Simulation summary

Calculations on cotunnite-type BaF₂ with r²SCAN+rVV10 yield a shear modulus of 23 GPa and an E-modulus of 62 GPa. As measured, BaF2 (Fm-3m) has a Young's modulus of 65.3 GPa (single crystal, in the (111) plane, from single-crystal elastic compliances). As measured, BaF2 (frankdicksonite, Fm-3m) has a shear modulus of 25.1 GPa (298 K).
With PET-OMAD-S (machine-learned potential), we obtain for SiC (space group P3m1) a volume per atom of 10.7 Å³/atom. In experiments on SiC (27-layer polytype, R3m), the volume is 10.34 Å³/atom (diffraction).
Calculations on NaInO₂ (space group R3̄m) (uniaxial strain ∥ [0001]: -0.5%) with PBEsol yield a strain energy Es of 0.181 meV/atom and a uniaxial stress (+ tensile, − compressive) of -0.656 GPa.
Calculations on Nb₇Fe₃B₈ (space group P6/mmm) with PBE yield a volume per atom of 11.0 Å³/atom. In the lab, it shows a volume of 11.01 Å³/atom (295 K, diffraction).